First-principles data

Q: What does DFT (PBEsol) give for La2Ru2Al2C [C2/m, monoclinic]?
A: The length of lattice vector a is 11.11 Å, the lattice parameter b is 4.296 Å, the lattice parameter c is 7.443 Å, the theoretical density is 6.651 g/cm^3, the average nearest-neighbour interatomic distance is 2.306 Å and the ∠(a, c) of the conventional cell is 129.9 degrees.

Task: estimate the vdW-DF3-opt2 result for NaH3Se2O6 [P2_1/c, monoclinic].
Answer: length of lattice vector a 5.743 Å, lattice parameter b 4.741 Å, lattice parameter c 11.594 Å and lattice parameter β 118.63 degrees

Task: estimate the DFT (PBEsol) result for TlCrIO6 [C2, monoclinic] (spin-parallel state).
Answer: length of lattice vector a 5.173 Å, lattice parameter b 8.713 Å, lattice parameter c 6.079 Å, theoretical density 5.811 g/cm^3 and average nearest-neighbour interatomic distance 1.975 Å

Task: estimate the r2SCAN meta-GGA result for Hf2NbRh6Zn3 [Immm, orthorhombic] (-1.5% [010] uniaxial strain).
Answer: length of lattice vector a 4.420 Å, lattice parameter b 6.102 Å, lattice parameter c 13.26 Å, theoretical density 11.74 g/cm^3, average nearest-neighbour interatomic distance 2.665 Å and minimum distance from Rh to its nearest neighbors 2.648 Å

Q: What does r2SCAN meta-GGA give for AgGaTe2 [P-4m2, tetragonal]?
A: The length of lattice vector a is 4.334 Å, the lattice parameter c is 6.533 Å, the theoretical density is 5.856 g/cm^3, the average nearest-neighbour interatomic distance is 2.691 Å and the mean interatomic distance between tellurium and its 4 nearest neighbouring atoms is 2.714 Å.
In experiments on AgGaTe2 (chalcopyrite, I-42d), the density is 6.08 g/cm³ (298 K).

Q: What does DFT (PBEsol) give for FeGa2Se4 [I-42m, tetragonal]?
A: The length of lattice vector a is 5.416 Å, the lattice parameter c is 11.11 Å, the theoretical density is 5.208 g/cm^3, the average nearest-neighbour interatomic distance is 2.403 Å and the mean interatomic distance between gallium and its 4 nearest neighbouring atoms is 2.434 Å.

Q: What does r2SCAN meta-GGA give for rhombohedral BaBiO3 [R-3, rhombohedral] (+1.6% [0001] uniaxial strain)?
A: The length of lattice vector a is 6.168 Å, the lattice parameter c is 15.20 Å, the theoretical density is 7.845 g/cm^3, the average nearest-neighbour interatomic distance is 2.266 Å, the minimum distance from O to its nearest neighbors is 2.129 Å and the longest O bond length in the first coordination shell is 2.299 Å.
When unstrained BaBiO3 (R-3) is measured, a = 6.173, c = 15.015 Å (diffraction). When unstrained BaBiO3 (orthorhombic) is measured, the density is 7.88 g/cm³.

Q: What does PBE0 give for TaCl5 [C2/m, monoclinic]?
A: The length of lattice vector a is 20.406 Å, the lattice parameter b is 18.964 Å, the lattice parameter c is 6.598 Å and the lattice parameter β is 91.17 degrees.

Task: estimate the r2SCAN meta-GGA result for Y2Mo2O7 [Fd-3m].
Answer: length of lattice vector a 10.28 Å, theoretical density 5.899 g/cm^3, average nearest-neighbour interatomic distance 2.079 Å, minimum distance from O to its nearest neighbors 2.025 Å and longest O bond length in the first coordination shell 2.225 Å
In the lab, it shows a = 10.2 Å (pyrochlore, polycrystal, approximate).

Q: What does DFT (PBEsol) give for Hf2MnB2 [P4/mbm, tetragonal]?
A: The length of lattice vector a is 6.017 Å, the lattice parameter c is 3.328 Å, the theoretical density is 11.95 g/cm^3, the average nearest-neighbour interatomic distance is 2.192 Å and the closest atom–atom distance is 1.820 Å.

Q: What does r2SCAN meta-GGA give for a Zn atom occupying a Ni lattice site in SrNiCu2Ga4 [R-3m, rhombohedral] (1-in-4 replacement)?
A: The length of lattice vector a is 4.120 Å, the lattice parameter c is 28.44 Å, the average distance from the impurity site to the 8 nearest atoms is 2.730 Å and the change in average atomic volume is 1.654 %.

Q: What does r2SCAN meta-GGA give for B3P2Sb [P3m1] (-0.5% biaxial strain in the (0001) plane)?
A: The length of lattice vector a is 3.366 Å, the lattice parameter c is 8.330 Å, the theoretical density is 4.392 g/cm^3, the average nearest-neighbour interatomic distance is 1.991 Å, the minimum distance from P to its nearest neighbors is 1.917 Å and the longest P bond length in the first coordination shell is 2.044 Å.

Task: estimate the r2SCAN meta-GGA result for Ti6CSb [R-3, rhombohedral].
Answer: length of lattice vector a 8.002 Å and lattice parameter c 7.025 Å

Task: estimate the r2SCAN+D3(BJ) result for Ga4TeSe3 [Cm, monoclinic] (+2.4% [010] uniaxial strain).
Answer: length of lattice vector a 13.19 Å, lattice parameter b 7.851 Å, lattice parameter c 9.168 Å, theoretical density 5.049 g/cm^3, average nearest-neighbour interatomic distance 2.469 Å and minimum distance from Te to its nearest neighbors 2.622 Å

Task: estimate the r2SCAN meta-GGA result for CsScH2P2O8 [P21/c] (+3% uniaxial strain along [100]).
Answer: length of lattice vector a 5.536 Å, lattice parameter b 9.109 Å, lattice parameter c 14.59 Å, theoretical density 3.348 g/cm^3, average nearest-neighbour interatomic distance 1.518 Å and minimum distance from P to its nearest neighbors 1.516 Å
Experimentally, CsScH2P2O8 (P21/c) has a = 5.364, b = 9.16, c = 14.705 Å (single crystal, 295 K, single-crystal X-ray diffraction, on the paper's own axes).

Task: estimate the DFT (PBEsol) result for InFeB2O6 [R-3, rhombohedral] (spin-parallel state).
Answer: length of lattice vector a 4.752 Å, lattice parameter c 14.91 Å, theoretical density 4.924 g/cm^3 and average nearest-neighbour interatomic distance 1.526 Å

Q: What does HSE06 hybrid DFT give for Cd2HgS2Te [Cm, monoclinic] (at a pressure of 3 GPa)?
A: The length of lattice vector a is 14.13 Å, the lattice parameter b is 4.259 Å, the lattice parameter c is 5.989 Å, the theoretical density is 6.279 g/cm^3, the average nearest-neighbour interatomic distance is 2.558 Å and the minimum distance from Hg to its nearest neighbors is 2.538 Å.

Q: What does B3LYP give for TlPbI3 [Cmcm, orthorhombic]?
A: The length of lattice vector a is 4.794 Å, the lattice parameter b is 16.008 Å and the lattice parameter c is 12.188 Å.
In the lab, TlPbI3 (Cmcm) shows a = 4.625, b = 14.885, c = 11.857 Å (diffraction, on the paper's own axes).

Task: estimate the r2SCAN meta-GGA result for NbPdSi [Pnma, orthorhombic].
Answer: length of lattice vector a 6.462 Å, lattice parameter b 3.753 Å, lattice parameter c 7.452 Å, theoretical density 8.358 g/cm^3, average nearest-neighbour interatomic distance 2.509 Å and closest atom–atom distance 2.418 Å
When it is measured, a = 6.43, b = 3.767, c = 7.444 Å (Guinier powder X-ray diffraction, on the paper's own axes).

Task: estimate the r2SCAN meta-GGA result for MgHfNi2 [Cmmm].
Answer: length of lattice vector a 4.421 Å, lattice parameter b 4.425 Å, lattice parameter c 6.218 Å, theoretical density 8.740 g/cm^3, average nearest-neighbour interatomic distance 2.675 Å and mean interatomic distance between nickel and its 14 nearest neighbouring atoms 2.883 Å

Task: estimate the r2SCAN meta-GGA result for MgHf2Ni4Al [P-3m1, trigonal].
Answer: length of lattice vector a 4.111 Å, lattice parameter c 7.939 Å, theoretical density 9.190 g/cm^3 and average nearest-neighbour interatomic distance 2.516 Å

Task: estimate the DFT (PBEsol) result for NbCo2 [P6_3/mmc, hexagonal] (-1.5% [0001] uniaxial strain).
Answer: length of lattice vector a 4.733 Å, lattice parameter c 7.536 Å, theoretical density 9.575 g/cm^3, average nearest-neighbour interatomic distance 2.465 Å, minimum distance from Co to its nearest neighbors 2.335 Å and longest Co bond length in the first coordination shell 2.398 Å

Q: What does HSE06 hybrid DFT give for MnSe2O5 [C2/c, monoclinic]?
A: The length of lattice vector a is 8.029 Å, the lattice parameter b is 10.96 Å and the lattice parameter c is 5.962 Å.

Task: estimate the r2SCAN meta-GGA result for Bi substituting for As in Rh2AsSb [P21/c] (25% Bi).
Answer: length of lattice vector a 7.585 Å, lattice parameter b 6.395 Å, lattice parameter c 5.883 Å, average distance from the impurity site to the 6 nearest atoms 2.737 Å and change in average atomic volume 4.020 %

Q: What does BEEF-vdW give for V2GeC [P6_3/mmc, hexagonal]?
A: The length of lattice vector a is 3.006 Å and the lattice parameter c is 12.228 Å.
Experimentally, it has a = 3.003, c = 12.256 Å (powder XRD).

Q: What does PBE0 give for rocksalt EuO?
A: The length of lattice vector a is 5.124 Å.
When it is measured, a = 5.144 Å (rock salt, 300 K).

Task: estimate the r2SCAN meta-GGA result for SnGe3Pb6 [I-4m2] (+3% biaxial strain in the (001) plane).
Answer: length of lattice vector a 4.734 Å, lattice parameter c 32.15 Å, theoretical density 7.282 g/cm^3, average nearest-neighbour interatomic distance 2.832 Å, minimum distance from Sn to its nearest neighbors 2.919 Å and longest Sn bond length in the first coordination shell 2.919 Å

Task: estimate the r2SCAN meta-GGA result for an As atom occupying a P lattice site in Sr3MgP [Pm-3m, cubic] (1-in-8 replacement).
Answer: length of lattice vector a 5.932 Å, average distance from the impurity site to the 6 nearest atoms 2.998 Å and change in average atomic volume 0.634 %

Q: What does r2SCAN meta-GGA give for orthorhombic Ag8GeS6?
A: The length of lattice vector a is 15.187 Å, the lattice parameter b is 7.489 Å and the lattice parameter c is 10.618 Å.
In experiments on Ag8GeS6 (Pna21), a = 15.147, b = 7.469, c = 10.584 Å (powder X-ray diffraction, on the paper's own axes).

Task: estimate the HSE06 hybrid DFT result for fluorite ThO2.
Answer: length of lattice vector a 5.580 Å
In the lab, it shows a = 5.6 Å.

Q: What does r2SCAN meta-GGA give for CsNaTlBi [R3m, rhombohedral]?
A: The length of lattice vector a is 5.308 Å, the lattice parameter c is 20.71 Å, the theoretical density is 5.610 g/cm^3 and the average nearest-neighbour interatomic distance is 3.373 Å.

Q: What does optB88-vdW give for orthorhombic ZnGeN2 [Pna2_1, orthorhombic]?
A: The length of lattice vector a is 5.499 Å, the lattice parameter b is 6.478 Å and the lattice parameter c is 5.243 Å.
Experimentally, it has a = 5.467, b = 6.446, c = 5.191 Å (powder XRD, on the paper's own axes).